alpha-quartz SiO2: theory against experiment

Lattice constant c
- calculated, DFT-PBE: 5.518 Å
- calculated, DFT (LDA): 5.381 Å
- calculated, DFT-HSE06: 5.466 Å
- calculated, DFT-PBEsol: 5.452 Å
- calculated, DFT-r2SCAN: 5.422 Å
- lab: 5.41 Å (α-quartz)
- lab: 5.406 Å (α-quartz, 300 K)

Transverse speed of sound
- calculated, SevenNet-l3i5 (machine-learned potential): 4.053 km/s
- calculated, MACE-MPA-0 (machine-learned potential): 4.128 km/s
- calculated, rigid-ion Morse (force field): 3.94 km/s
- calculated, CHGNet 0.3.0 (machine-learned potential): 3.973 km/s
- calculated, DFT-r2SCAN: 4.1 km/s
- calculated, DFT-PBEsol: 3.914 km/s
- calculated, AM05: 4.114 km/s
- calculated, non-SCC DFTB (tight binding): 3.597 km/s
- calculated, PET-OMAD-S (machine-learned potential): 3.98 km/s
- calculated, PET-OMat-S (machine-learned potential): 4.179 km/s
- calculated, DFT-PBE: 4.128 km/s
- calculated, BKS (force field): 3.976 km/s
- calculated, DFT (LDA): 3.432 km/s
- calculated, PBE+D3(BJ): 3.964 km/s
- lab: 3850 m/s, or 3.85 km/s (quartz, single crystal, 0° Y-cut thickness shear, constant field)
- lab: 4.09 km/s (295 K, Voigt-Reuss-Hill average of measured elastic constants)

Heat capacity at 300 K
- calculated, DFT-r2SCAN: 44.37 J/(K mol SiO2)
- calculated, DFT-PBEsol: 45.6 J/(K mol SiO2)
- calculated, PET-OMAD-S (machine-learned potential): 45.69 J/(K mol SiO2)
- lab: 44.43 J/(mol K) (heat capacity, alpha, 298 K)
- lab: 45 J/(mol K) (heat capacity, quartz, 273 K, approximate value, temperature nominal)
- lab: 43.8 J/(mol K) (heat capacity, quartz, 273 K)
- lab: 44.39 J/(mol K) (heat capacity, low quartz (α), 298 K)

Young's modulus
- calculated, non-SCC DFTB (tight binding): 71.22 GPa
- calculated, CHGNet 0.3.0 (machine-learned potential): 88.62 GPa
- calculated, r2SCAN+rVV10: 100 GPa
- calculated, SevenNet-l3i5 (machine-learned potential): 84.68 GPa
- calculated, Vashishta (force field): 66.31 GPa
- calculated, DFT-r2SCAN: 96 GPa
- calculated, AM05: 84.94 GPa
- calculated, DFT (LDA): 83.64 GPa
- calculated, rigid-ion Morse (force field): 90.04 GPa
- calculated, DFT-PBEsol: 82.15 GPa
- calculated, r2SCAN+U: 96 GPa
- calculated, DFT-PBE: 88 GPa
- calculated, BKS (force field): 92.68 GPa
- calculated, Tersoff (force field): 87.04 GPa
- lab: 95.6 GPa (single crystal, Hill average of measured single-crystal constants)

Thermal expansion at 300 K
- calculated, PET-OMAD-S (machine-learned potential): 5.536 10⁻⁶/K
- calculated, DFT-r2SCAN: 8.1 10⁻⁶/K
- calculated, DFT-PBEsol: 14.08 10⁻⁶/K
- lab: 14 10⁻⁶/K (quartz, quartz sand)

Bulk modulus
- calculated, DFT-r2SCAN: 38 GPa
- calculated, MACE-MPA-0 (machine-learned potential): 34.99 GPa
- calculated, r2SCAN+U: 38 GPa
- calculated, BKS (force field): 40.76 GPa
- calculated, DFT-PBEsol: 31.5 GPa
- calculated, Vashishta (force field): 38.41 GPa
- calculated, CHGNet 0.3.0 (machine-learned potential): 44.32 GPa
- calculated, SevenNet-l3i5 (machine-learned potential): 30.67 GPa
- calculated, DFT (LDA): 49.47 GPa
- calculated, DFT-PBE: 32 GPa
- calculated, non-SCC DFTB (tight binding): 24.62 GPa
- calculated, rigid-ion Morse (force field): 38.04 GPa
- calculated, SevenNet-0 (machine-learned potential): 34.5 GPa
- calculated, r2SCAN+rVV10: 43 GPa
- lab: 38 GPa (α-quartz)
- lab: 36.5 GPa (quartz)
- lab: 38.3 GPa (single crystal, Hill average of measured single-crystal constants)
- lab: 37 GPa (quartz, adiabatic)

C33
- calculated, rigid-ion Morse (force field): 106.3 GPa
- calculated, PET-OMAD-S (machine-learned potential): 91.72 GPa
- calculated, DFT (LDA): 126.1 GPa
- calculated, SevenNet-l3i5 (machine-learned potential): 87.19 GPa
- calculated, DFT-PBE: 89.46 GPa
- calculated, DFT-r2SCAN: 106.5 GPa
- calculated, AM05: 84.97 GPa
- calculated, non-SCC DFTB (tight binding): 68.29 GPa
- calculated, DFT-PBEsol: 88.64 GPa
- calculated, MACE-MPA-0 (machine-learned potential): 93.13 GPa
- calculated, SevenNet-0 (machine-learned potential): 96.77 GPa
- calculated, PBE+D3(BJ): 104.6 GPa
- calculated, Vashishta (force field): 77.98 GPa
- lab: 105.75 GPa (α-quartz, single crystal, 293 K, ultrasonic)
- lab: 107.2 GPa (alpha quartz, single crystal)

Grüneisen parameter at 300 K
- calculated, DFT-r2SCAN: 0.629
- calculated, PET-OMAD-S (machine-learned potential): 0.286
- calculated, DFT-PBEsol: 0.665
- lab: 0.67 (α-quartz, 293 K)
- lab: 0.667 (quartz, thermal Grüneisen parameter)

C12
- calculated, AM05: -4.39 GPa
- calculated, DFT-PBEsol: 2.97 GPa
- calculated, DFT-PBE: 6.17 GPa
- calculated, DFT (LDA): 24.8 GPa
- calculated, SevenNet-l3i5 (machine-learned potential): -1.43 GPa
- calculated, DFT-r2SCAN: 8.4 GPa
- calculated, non-SCC DFTB (tight binding): 2.02 GPa
- calculated, PBE+D3(BJ): 9.55 GPa
- calculated, PET-OMAD-S (machine-learned potential): 6.73 GPa
- calculated, Vashishta (force field): 19.63 GPa
- calculated, SevenNet-0 (machine-learned potential): -0.8 GPa
- calculated, rigid-ion Morse (force field): 8.82 GPa
- calculated, MACE-MPA-0 (machine-learned potential): 1.3 GPa
- lab: 6.99 GPa (α-quartz, single crystal, 298 K)

Band gap
- calculated, DFT (LDA): 5.76 eV
- calculated, DFT-PBE: 5.79 eV
- calculated, RPBE: 5.95 eV
- calculated, GW (G₀W₀@r2SCAN): 9.75 eV
- calculated, DFT-PBEsol: 5.70 eV
- calculated, GW (G₀W₀@HSE06): 9.46 eV
- calculated, GW (G₀W₀@PBEsol): 8.83 eV
- calculated, mBJ: 8.40 eV
- calculated, DFT-HSE06: 7.73 eV
- calculated, DD-PBE0: 10.17 eV
- calculated, r2SCAN+D4: 6.60 eV
- calculated, GW (G₀W₀@PBE): 8.83 eV
- calculated, mTASK: 9.47 eV
- calculated, PBEsol+D3(BJ)-ATM: 5.81 eV
- lab: 9.0 eV (quartz, approximate)
- lab: 8.9 eV (α-quartz)
- lab: 8.6 eV (XPS valence edge plus core-level electron energy loss onset)
- lab: 8.5 eV (optical gap, the onset of absorption, not the exciton's peak, at 80 K, by optical absorption, on a single crystal)